formula; space group; case; lab value; functional; remark; result
B2 RuAl; -; pressure: 6 GPa; -; PET-OMAD-S (machine-learned potential); without LO-TO splitting; highest-frequency Γ mode without LO–TO splitting 335 cm-1
HfNF; F4̄3m; -; -; PBE; -; frequency of the lowest Γ-point optical mode (negative values denote imaginary frequencies) 230.1 cm-1
ZrTa₂C₃; P3̄m1; -; -; LDA; doubtful: it includes the strain energy of another functional's geometry; formation energy from the elements -0.80 eV/atom
LuWN3; Pna21; -; -; r2SCAN+rVV10; -; static ε_r 52.7
wurtzite ZnO; P63mc; -; -; PBEsol; -; frequency of the lowest Γ-point optical mode (negative values denote imaginary frequencies) 94.26 cm-1
KBaN; F4̄3m; -; -; at 0 K, r2SCAN; -; "maximum r_ij^S 27.79 pm/V; clamped Pockels figure of merit n³r maximised over direction 589.2 pm/V; maximum clamped EO figure of merit n³r/ε_r (ε_r in the field direction) 31.91 pm/V"
2H-BaCoO₃; P6₃/mmc; -; -; r2SCAN+U; -; theoretical band-gap energy 1.35 eV
MoC; F-43m; -; MoC (phase not stated): formation enthalpy -8.368 kJ/mol (298 K); PBE; doubtful: it includes the strain energy of another functional's geometry; formation energy from the elements 0.40 eV/atom
FeO; C2/c; -; FeO (Fm-3m): ordered moment 4.03 μB (for Fe, for the composition Fe₀.₉₉O, at 8 K, by neutron diffraction, on a powder); r2SCAN; -; "largest site-resolved magnetic moment 3.30 μB; magnetisation μ_0M 0.00 T; modulus of the electron spin polarization P(E_F) 0.0 %; min(E_non-FM) − E_FM -123 meV per magnetic atom"
MgZnSn; F4̄3m; -; -; PET-OMAD-S (machine-learned potential); without LO-TO splitting; highest-frequency Γ mode without LO–TO splitting 195 cm-1
YScRu₂Rh₂; Imm2; -; -; linear response in r2SCAN; -; λ_e-ph 0.59
TaNbMoC₂; R3m; using the TaVMoC₂ cell parameters; -; PBEsol; -; theoretical band-gap energy 0.00 eV
AgCuBr₄; P4₂/m; -; -; r2SCAN+rVV10; -; theoretical smallest direct gap 0.35 eV
MnSeO₄; Cmcm; -; ordered moment 4.76 μB (α, NiSO4 type, for Mn, 5 K, neutron diffraction); r2SCAN+rVV10; -; "largest site-resolved magnetic moment 4.13 μB; magnetisation μ_0M 0.00 T; min(E_non-FM) − E_FM -24 meV per magnetic atom"
Na2CdO2; C2/c; -; -; HSE06; -; theoretical smallest direct gap 2.37 eV
LiLuZrPt; F4̄3m; -; -; r2SCAN; -; "crystal density 10.09 g cm⁻³; E_coh 4.91 eV/atom; total DOS at the Fermi energy 0.37 per eV per atom"